crystal, symmetry, system, theory, remark, result, experiment
LaAgOSe, "P4/nmm, no. 129", at 300 K, r2SCAN, -, median free path (heat carriers) 3.2 nm; median speed (heat carriers) 2.2 km/s; median lifetime (heat carriers) 1.1 ps, -
CaBi2Se4, "R-3m, no. 166", electrons, r²SCAN with spin–orbit coupling, "The undoped crystal's own electrons and holes change the coefficient by 10 μV/K or more up to 10¹⁸ per cm³ at 600 K and up to 10¹⁹ at 900 K, and the second set's often at heavier doping and lower temperature too. Those values hang on the gap, and on giving electrons and holes the same relaxation time. r2SCAN usually makes a gap too narrow. HSE06 gives these bands a gap of 0.58 eV", highest power factor over relaxation time (300 K) 2.0 ×10¹⁰ W/(m K² s), -
La4Pd12P, I4mm, -, r2SCAN, -, energy of formation -0.88 eV per atom, -
Na2Mn2Fe(PO4)3, "C2, no. 5", -, r²SCAN+U, -, nearest neighbours (P–O) 1.52 Å; nearest neighbours (Fe–O) 1.95 Å; nearest neighbours (Mn–O) 2.03 Å; nearest neighbours (Na–O) 2.29 Å, -
SrZnInGa2, "Imm2, no. 44", -, r2SCAN, -, elastic constant (C11) 90.3 GPa; elastic constant (C12) 32.0 GPa; elastic constant (C13) 34.7 GPa; elastic constant (C22) 90.2 GPa; elastic constant (C23) 33.5 GPa; elastic constant (C33) 113 GPa, -
Gd3Ga5O12, "Ia-3d, no. 230", -, rVV10, in its own antiferromagnetic order, net moment 0.00 μB per atom, -
In2Te5(I), Cc, -, HSE06, -, calculated least direct gap 1.64 eV, -
Sc5HfZr2, "Pbam, no. 55", -, r2SCAN, -, states at the Fermi level per eV per atom of its element (Sc 3d) 0.96; states at the Fermi level per eV per atom of its element (Hf 5d) 0.72; states at the Fermi level per eV per atom of its element (Zr 4d) 1.55, -
LiSbF6, "R-3, no. 148", v_F defect, r²SCAN with HSE06 band edges, -, emission width at 300 K (hole capture at charge 0) 0.88 eV, -
orthorhombic FeS2, -, at 8 GPa, PET-OMAD-S (machine-learned potential), without LO-TO splitting, top optical phonon 485 cm⁻¹, FeS2 (Pnnm) at ambient pressure: highest zone-centre phonon 455 cm⁻¹ (Raman scattering)
NaCd2F5, "Cmcm, no. 63", -, r2SCAN, -, mean electron mass 0.55 electron masses, -
CoPd7, I4/mmm, -, PBEsol, without LO-TO splitting, top optical phonon 231 cm⁻¹, -
AgCrF7, Pnma, -, r2SCAN, -, "electrons per atom (filled shells, Ag 4d) 9.3; band centre from the valence band top (filled shells, Ag 4d) -2.00 eV; electrons per atom (filled shells, Cr 3d) 3.6; band centre from the valence band top (filled shells, Cr 3d) -4.61 eV; electrons per atom (filled shells, F 2p) 5.5; band centre from the valence band top (filled shells, F 2p) -3.28 eV", -
Co(0001) on rock salt-structured BaO(001), -, -, r²SCAN+rVV10 with HSE06 band edges, -, electron barrier 1.48 eV, -
amorphous Te56Ge37Se7, -, -, r²SCAN with HSE06's shift, a learned potential made the glass, refractive index at 1550 nm 4.340, -
ordered Sn0.2Ge0.1Si0.7, "Imm2, no. 44", -, PBEsol, -, bulk modulus 77 GPa, -